First-principles data

r²SCAN gives orthorhombic Li₂SiO₃ (Cmc2₁, no. 36) an optical dielectric constant of 2.56, a min. optical phonon freq. of 210 1/cm, a highest Γ-point phonon frequency including LO–TO splitting of 1147 1/cm and a reciprocal effective permittivity for polarons (1/ε∞ − 1/ε0) of 0.225.
HSE predicts that hexagonal NaSrP (P6̄2m, no. 189) has a calculated smallest valence-to-conduction band separation at the same k-point of 2.00 eV, a density ρ of 3.10 g cm⁻³ and a formation energy with respect to competing phases of -74 meV atom⁻¹.
r2SCAN+U predicts that orthorhombic NiRhF₇ (Imma, no. 74) has a density ρ of 3.94 g cm⁻³, a formation energy with respect to competing phases of 4 meV atom⁻¹ and a density of states at the Fermi level of 0.05 per eV per atom.
HSE gives laffittite (AgHgAsS₃) a calculated smallest valence-to-conduction band separation at the same k-point of 2.16 eV. As measured, it has an optical gap of 1.9 eV (at an unstated temperature).